Electron affinity
- Ar: no stable anion
- Mo: 72 kJ/mol
- Re: 5.8 kJ/mol
- Br: 325 kJ/mol